Mg6GaSn in P4/mmm, #123 was studied in r²SCAN, where its number of electrons in occupied 5p states per Sn atom equals 4.2 and its occupied Sn 5p band centre relative to EF equals -2.71 eV.
Within r²SCAN, Y2Co7B3 in P6/mmm, #191 is found to have an energy above the convex hull of 44 meV atom⁻¹, an E_coh per atom of 5.30 eV atom⁻¹ and a mass density of 7.48 g/cm^3.
Within r²SCAN, Ni6Zn5Ga in P2/m is found to have a number of electrons in occupied 4p states per Ga atom of 3.0 and an occupied Ga 4p band centre relative to EF of -4.44 eV.
P42/mnm TiO2(100) on F-43m ZrCoBi(110) was studied in r2SCAN+rVV10 with HSE06 band edges, where its valence-band edge of TiO2 above that of ZrCoBi equals -2.45 eV and its conduction-band edge of TiO2 above that of ZrCoBi equals -0.37 eV.
Within r²SCAN, CoAl2Cr3S8 in R3m, #160 (temp. 300 K) is found to have a κL along a of 14 W m-1 K-1, a κL along b of 14 W m-1 K-1 and a lattice thermal conductivity along the c axis of 11 W m-1 K-1.
CsGdCdSe3 in Cmcm, #63 was studied in r2SCAN+rVV10 (remark: in its own antiferromagnetic order), where its net magnetic moment μ equals 0.00 μB/atom.
GdSc22NbTe12Se24 in Pm, #6 was studied in r2SCAN+rVV10, where its mass density equals 4.84 g/cm^3, its formation energy with respect to competing phases equals 55 meV atom⁻¹, its E_coh per atom equals 5.03 eV atom⁻¹ and its total DOS at the Fermi energy equals 0.00 per eV per atom.
a Rb3V2Br9(10-11) slab in P63/mmc, #194 (Br-terminated, with Rb beneath, from the bulk band edges) was studied in r2SCAN+U+rVV10, where its surface electron affinity equals 4.88 eV.
Within r²SCAN, ScHfMnBe in F-43m is found to have a bulk modulus of 79 GPa.
La2ScAlS6 in P21/c, #14 was studied in r²SCAN, where its energy above the convex hull equals 28 meV atom⁻¹, its E_coh per atom equals 5.45 eV atom⁻¹ and its mass density equals 4.14 g/cm^3.
Within r2SCAN+D3(BJ)-ATM, MgAl2O4 in Cmcm (+1.5% uniaxial strain along [100]) is found to have an average high-frequency dielectric constant of 3.102 and a mean long-wavelength refractive index of 1.761. In the lab, unstrained MgAl2O4 (Fd-3m) shows an electronic permittivity of 3 (square of refractive index). In the lab, unstrained MgAl2O4 (spinel, Fd-3m) shows a refractive index of 1.72 (visible light).
LaCo4Al in Cmmm was studied in r²SCAN, where its mean Bader atomic volume of lanthanum equals 20.3 Å³, its mean Bader atomic volume of cobalt equals 14.9 Å³ and its mean Bader atomic volume of aluminum equals 12.9 Å³.
Within r²SCAN, Pd2NiAl in Fmmm, #69 is found to have a formation energy from the elements of -0.54 eV atom⁻¹.
copper tantalum sulfide (100) (P-43m)/magnesium aluminate (100) (Fd-3m), coincidence cell 2 was studied in r2SCAN+rVV10 with HSE06 band edges, where its valence-band edge of Cu3TaS4 above that of MgAl2O4 equals 3.60 eV and its conduction-band edge of Cu3TaS4 above that of MgAl2O4 equals -0.821 eV.
Within r2SCAN+rVV10, C21H15BrO in P-1, #2 is found to have a mean Bader atomic volume of carbon of 10.9 Å³, a mean Bader atomic volume of hydrogen of 6.6 Å³, a mean Bader atomic volume of oxygen of 12.6 Å³ and a mean Bader atomic volume of bromine of 35.4 Å³.
Cd2Se3S in P21, #4 (temperature: 600, bands: hse06, carriers: holes, doping: 19) was studied in strained cells' stresses (r2SCAN+rVV10), where its longitudinal modulus CL as entered in AMSET equals 94 GPa.
Within HSE, a BaCaO2(001) slab in Pnma, #62 (O-terminated, with Ca beneath, from the bulk band edges) is found to have a surface electron affinity of 1.59 eV.
Zr2Zn3Al3 in Pmmm was studied in r²SCAN, where its Zr 4d projected DOS at the Fermi level (states/eV per Zr atom) equals 0.69, its Zn 3d projected DOS at the Fermi level (states/eV per Zn atom) equals 0.012 and its Al 3p projected DOS at the Fermi level (states/eV per Al atom) equals 0.16.
BaCo(CO3)2 in P-1, #2 was studied in r2SCAN+U, where its energy above the convex hull equals 26 meV atom⁻¹ and its mass density equals 4.22 g/cm^3.
Substitutional La on the Sr site (La_Sr) in Sr2Zr7O16 in R-3, #148 (under the most favorable growth conditions for the defect) was studied in r2SCAN with HSE06 band edges, where its formation energy for EF in the middle of the band gap equals -1.70 eV.
Within PET-OMat-S (machine-learned potential), Ca2PtGaN in P4/mmm, #123 (remark: without LO-TO splitting) is found to have a highest optical phonon frequency at Γ of 766 cm-1.
Within r²SCAN, a Mg2GaSbO6(10-14) slab in R3, #146 (remark: may be polar) is found to have a specific surface energy of 1.68 J/m^2.
Within r2SCAN+rVV10, Fddd Sc2Se3(001) on Pm-3m SrTiO3(110) is found to have a work of separation W_sep of 1.33 J/m^2, a shortest film–substrate distance of 1.91 angstrom and an interface dipole barrier of 0.08 eV.
Within r2SCAN+rVV10, C2H2N8O3Pb in C2/c, #15 is found to have an elastic modulus c11 of 103 GPa, an elastic modulus c12 of 27.8 GPa, an elastic modulus c13 of 50.0 GPa, an elastic modulus c22 of 55.3 GPa, an elastic modulus c23 of 23.2 GPa and an elastic modulus c33 of 121 GPa.
La3Au2Sn2 in C2/m, #12 was studied in r²SCAN, where its V/N equals 29.2 Å³/atom.
Within r²SCAN, HfTiPdCu in P4mm, #99 is found to have an imaginary dielectric function ε2 (interband only) at 3 eV of 13 and an imaginary dielectric function ε2 (interband only) at 5 eV of 9.0.
C38H32As2 in C2, #5 was studied in r2SCAN+rVV10 shifted to the HSE06 gap, where its n(0) equals 1.81, its electronic part of the relative permittivity (εel) equals 3.27, its index of refraction at 589 nm equals 1.86, its zero-frequency electronic birefringence Δn(0) equals 0.082, its Δn(589 nm) equals 0.091 and its Abbe number (νd) equals 21.
Ta2Nb5Co6 in R-3m, #166 was studied in r²SCAN, where its mean Bader atomic volume of tantalum equals 15.7 Å³, its mean Bader atomic volume of niobium equals 14.8 Å³ and its mean Bader atomic volume of cobalt equals 13.4 Å³.
F vacancy in BaCuSF in P4/nmm was studied in r2SCAN with HSE06 band edges, where its trap level Et − Ev (0/+) equals 1.97 eV and its trap depth Ec − Et (0/+) equals 0.80 eV.
SrTcO3 in Imma was studied in r²SCAN, where its net magnetic moment μ equals 0.00 μB/atom.
F on O's site in orthorhombic CaZrO3 in Pnma (site 8d at 0.2 0.56 0.7) was studied in r2SCAN with HSE06 band edges (remark: further charges may be stable), where its trap level Et − Ev (0/+) equals 5.37 eV and its trap depth Ec − Et (0/+) equals 0.27 eV.
WSeS in P-3m1 was studied in GW (G0W0@r2SCAN), where its calculated bandgap energy equals 1.22 eV. Measurements on WSeS (P3m1) find an optical gap of 1.89 eV (film, 1 layer, 4 K, reflectance contrast and photoluminescence).